Calculated properties

| formula | space group | system | method | volume [Å³ per atom] | experiment |
|---|---|---|---|---|---|
| Sc4NiRu2In | R-3m | - | r2SCAN meta-GGA | 17 | - |
| B3AlSb3As | Amm2 | at 1.5 GPa | AM05 | 19 | - |
| Mg3Cd3Se5Te | P3m1 | -2.4% uniaxial strain along [0001] | MACE-MPA-0 (machine-learned potential) | 29 | - |
| As2Se3 | P-3m1 | at 1 GPa | vdW-DF2 | 26 | As2Se3 (P21/c) at ambient pressure: volume = 25.62 Å³/atom (diffraction) |